Ag16 Au1 S8 Se16 Sn7 in Pm
functional: r2SCAN+rVV10
cell volume per atom: 25.4 A^3/atom

B4 Nd1 in P4/mbm
functional: r2SCAN0
cell volume per atom: 10.7 A^3/atom
expt.: volume = 10.56 Å³/atom (diffraction)